{"formula": "Be₃Zn₃S₄Te₂", "sg": "#156", "case": "+1.5% biaxial strain parallel to (0001), zero out-of-plane strain", "xc": "hybrid DFT (HSE06)", "calculated band gap [eV]": 2.30}
{"formula": "NH₄MnAs₃S₆", "sg": "#146", "expt.": "band gap 2.08 eV (optical absorption edge)", "xc": "DFT (r2SCAN)", "calculated band gap [eV]": 2.06}
{"formula": "InAl₅P₃Sb₃", "sg": "#156", "case": "biaxial ε∥ = +0.8%, (0001) plane", "xc": "mBEEF", "calculated band gap [eV]": 0.15}
{"formula": "ordered SrTe₀.₇₅Se₀.₂₅", "sg": "#13", "xc": "hybrid DFT (HSE06)", "calculated band gap [eV]": 2.50}
{"formula": "Na₈Cu₅O₁₀", "sg": "#8", "xc": "hybrid DFT (HSE06)", "calculated band gap [eV]": 1.77}
{"formula": "Cs₂Bi₃", "sg": "#69", "xc": "r2SCAN+rVV10", "calculated band gap [eV]": 0.00}
{"formula": "Si₁₅O₈N₁₄", "sg": "#7", "xc": "hybrid DFT (HSE06)", "calculated band gap [eV]": 4.98}
{"formula": "AgInTe₀.₂S₁.₈", "sg": "#122", "case": "random solid solution", "xc": "hybrid DFT (HSE06)", "calculated band gap [eV]": 1.31}